Calculations on trigonal MgMn5Te6 (P3m1, trigonal) with HSE06 (remark: doubtful: it includes the strain energy of another functional's geometry) yield a formation enthalpy of -0.77 eV/atom.
Calculations on monoclinic NiFe2Se4 (C2/m, monoclinic) with r²SCAN yield a formation enthalpy of -0.31 eV/atom.
With r²SCAN, we obtain for hexagonal Sn5W8O22 (P63/m, hexagonal) a formation enthalpy of -1.97 eV/atom.
Calculations on PbZn4SeTe4 (I4/mmm) with HSE06 yield a formation enthalpy of -0.30 eV/atom.
With r2SCAN+SOC, we obtain for Ca2HgCuP2 (P-6m2) a formation enthalpy of -0.71 eV/atom.
Calculations on orthopyroxene-type MnGeO3 with BLYP yield a formation enthalpy of -1.59 eV/atom.
Calculations on tetragonal YRuPdSi2 (I-4m2, tetragonal) with r²SCAN yield a formation enthalpy of -0.97 eV/atom.
With vdW-DF-cx, we obtain for orthorhombic PtAu4 (Immm, orthorhombic) a formation enthalpy of 0.04 eV/atom.
With r²SCAN, we obtain for monoclinic Sr3Ta2O8 (C2/c, monoclinic) a formation enthalpy of -3.24 eV/atom.
Calculations on orthorhombic BaMgMnTe3 (Cmcm, orthorhombic) with r2SCAN+rVV10 yield a formation enthalpy of -1.22 eV/atom.
Calculations on rhombohedral Ga6AlAsSb6 (R3m, rhombohedral) with PET-OMAD-S (machine-learned potential) yield a formation enthalpy of -0.14 eV/atom.
Calculations on defect chalcopyrite HgGa2Se4 (I-4) with SCAN yield a formation enthalpy of -0.54 eV/atom.
With r²SCAN, we obtain for cubic Cu3In (Pm-3m, cubic) a formation enthalpy of 0.03 eV/atom.
Calculations on Ca2NiAg (Amm2) with r²SCAN yield a formation enthalpy of -0.12 eV/atom.
With r²SCAN, we obtain for tetragonal Mg2Ni5GeB2 (P4/mbm, tetragonal) a formation enthalpy of -0.33 eV/atom.
Calculations on cubic EuInF6 (Fm-3m, cubic) with r²SCAN yield a formation enthalpy of -3.33 eV/atom.
Calculations on cubic BaVO3 (Pm-3m, cubic) with r²SCAN yield a formation enthalpy of -2.96 eV/atom.
With r²SCAN, we obtain for trigonal In2Zr9N8 (P-3m1, trigonal) a formation enthalpy of -1.67 eV/atom.
With PET-MAD-S 1.6 (machine-learned potential), we obtain for tetragonal HfZrTa2Ge2 (I4mm, tetragonal) a formation enthalpy of -0.66 eV/atom.
Calculations on hexagonal SrDySi4N7 (P63mc, hexagonal) with r²SCAN yield a formation enthalpy of -1.47 eV/atom.
Calculations on SrMg9Ag3 (C2/m) with r²SCAN yield a formation enthalpy of -0.13 eV/atom.
Calculations on rhombohedral HgMn3Cl8 (R-3m, rhombohedral) with r2SCAN+U+rVV10 yield a formation enthalpy of -1.40 eV/atom.
With r2SCAN+rVV10, we obtain for C19H6F6O6 (P21) a formation enthalpy of -0.64 eV/atom.
Calculations on tetragonal BaLaCo4P4 (P4/mmm, tetragonal) with r²SCAN yield a formation enthalpy of -0.93 eV/atom.
Calculations on tetragonal RhPb2 (I4/mcm, tetragonal) with r²SCAN yield a formation enthalpy of -0.11 eV/atom.
Calculations on MAX-phase Ti2AlN with LAK yield a formation enthalpy of -1.21 eV/atom.
Calculations on B2 RhGa with PET-MAD-S 1.6 (machine-learned potential) yield a formation enthalpy of -0.74 eV/atom. In experiments on it, the formation enthalpy is -146.4 kJ/mol (powder, high-temperature direct synthesis calorimetry).
With vdW-DF2, we obtain for monoclinic LaYSc2Au4Ga4 (C2/m, monoclinic) a formation enthalpy of -0.68 eV/atom.
Calculations on monoclinic KBa15NpW7O40 (Cm, monoclinic) with HSE06 yield a formation enthalpy of -2.71 eV/atom.
Calculations on orthorhombic Sc2Au3Ga5 (Cmc21, orthorhombic) with r²SCAN yield a formation enthalpy of -0.56 eV/atom.
Calculations on cubic NdB6 (Pm-3m, cubic) with revPBE+D3 yield a formation enthalpy of -0.49 eV/atom. Measurements on NdB6 (Pm-3m) find a formation enthalpy of -327 kJ/mol (at 298 K).
Calculations on L12-ordered Au3Cu with HSE06 yield a formation enthalpy of -0.05 eV/atom. Experiment gives Au3Cu (phase not stated) a formation enthalpy of -16.1 kJ/mol (298 K).